DFT results

Crystal	Symmetry	Case	measured	Functional	Computed E_g [eV]
tetragonal Nb8Ti5	I4/m	-	-	PBEsol	0.0
rhombohedral CuLiF2	R-3m	-	-	HSE06	3.6
tetragonal HgRb2Br2F2	I4/mmm	-	-	r2SCAN+rVV10	2.4
c-BN	-	biaxially strained by +1% in the (111) plane, cell otherwise fixed	unstrained BN (cubic (zincblende), F-43m): band gap 6.0 eV (indirect)	HSE06@PBE	5.8
tetragonal CuNaSe	P4/nmm	-	-	r2SCAN+rVV10	0.6
4H-CdI2	P6_3mc	-	band gap 3.2 eV (an indirect gap, at an unstated temperature, by optical absorption, on a single crystal)	optB86b-vdW	2.1
monoclinic Mg3As2	C2/m	-	Mg3As2 (cubic, Ia-3): band gap 2.6 eV	PBEsol	0.8
orthorhombic KSbCl4	Ama2	-	-	HSE06	4.2